{"formula": "K3CrH6", "sg": "Fm-3m", "xc": "PBEsol", "maximum atom-resolved spin moment [Bohr magnetons]": 2.219}
{"formula": "NbO11PbTaV2", "sg": "R3m", "case": "under biaxial strain of +2% in the (0001) plane", "xc": "PET-MAD-S 1.6 (machine-learned potential)", "E_strained − E_unstrained [meV per atom]": 6.823, "half-trace of the in-plane stress tensor (compression negative) [GPa]": 3.596}
{"formula": "HgRb6Se4", "sg": "P63mc", "xc": "r2SCAN+rVV10 and r2SCAN", "remark": "signs depend on the cell's orientation", "piezoelectric polarisation per unit strain, e15 [C/m2]": 0.03, "piezoelectric polarisation per unit strain, e31 [C/m2]": 0.15, "piezoelectric polarisation per unit strain, e33 [C/m2]": -0.41}
{"formula": "CaCl5FeTl", "sg": "C2/c", "xc": "r2SCAN+U+rVV10", "average electron effective mass [mₑ]": 37.00}
{"formula": "O7Sr2Ta2(010) slab", "sg": "Cmc21", "case": "Sr termination above O, from the bulk band edges", "xc": "HSE06", "surface electron affinity [eV]": 3.0}
{"formula": "Mg4P6N12S", "sg": "I-43m", "case": "F on S's site", "xc": "r2SCAN with HSE06 band edges", "number of unpaired electrons (q = +1)": 0.00, "number of unpaired electrons (q = 0)": 1, "number of unpaired electrons (q = -1)": 0.00, "number of unpaired electrons (q = -2)": 1}
{"formula": "Ge4S7SeSn4(10-1) slab", "sg": "P21", "xc": "r2SCAN+rVV10", "surface energy [J/m²]": 0.5}
{"formula": "PtCo4Pd", "sg": "P2/m", "case": "on the lattice of MnCo4Pd", "xc": "HSE06", "remark": "doubtful: a control may not isolate what it is meant to, or may not be quite as described", "magnetic moment per atom [μ_B/atom]": 1.5}
{"formula": "Ba2Cl2CoO6Se2", "sg": "Pnnm", "xc": "r2SCAN+U", "atomic volume [Å3/atom]": 18, "observed": "volume 17.72 Å³/atom (293 K, diffraction)"}
{"formula": "GaV2", "sg": "Cmcm", "xc": "r2SCAN", "magnetic moment per atom [μ_B/atom]": 0.0}
{"formula": "GeSe", "sg": "R-3m", "xc": "rVV10", "remark": "without LO-TO splitting", "top zone-centre optical mode [cm^-1]": 240, "observed": "GeSe (gamma, hexagonal layered, P63mc): highest zone-centre phonon 269 cm⁻¹ (Raman spectroscopy)"}
{"formula": "Ni16Y2Zn", "sg": "R3m", "xc": "r2SCAN", "E_f [eV per atom]": -0.2}
{"formula": "HfCoAl2", "sg": "Cmcm", "xc": "r2SCAN", "number of 5d electrons per hafnium atom in filled states": 3.1, "occupied Hf 5d band centre relative to E_F [eV]": -2.35, "number of 3d electrons per cobalt atom in filled states": 8.0, "occupied Co 3d band centre relative to E_F [eV]": -1.63, "number of 3p electrons per aluminum atom in filled states": 2.3, "occupied Al 3p band centre relative to E_F [eV]": -3.29}
{"formula": "BaSr5As4", "sg": "C2/m", "xc": "r2SCAN+rVV10", "energy above the ground-state hull [meV per atom]": 74, "E_coh per atom [eV per atom]": 3.70, "crystallographic density D_x [g/cm3]": 4.37}
{"formula": "C5H6N6", "sg": "P2/c", "xc": "r2SCAN+rVV10", "⟨q_Bader⟩(C) [e]": 0.98, "⟨q_Bader⟩(H) [e]": 0.15, "⟨q_Bader⟩(N) [e]": -0.97}
{"formula": "CaYAl3O7", "sg": "Cmm2", "xc": "r2SCAN", "m_h* (∥ c) [mₑ]": 2.9, "b-axis hole effective mass [mₑ]": 9.0}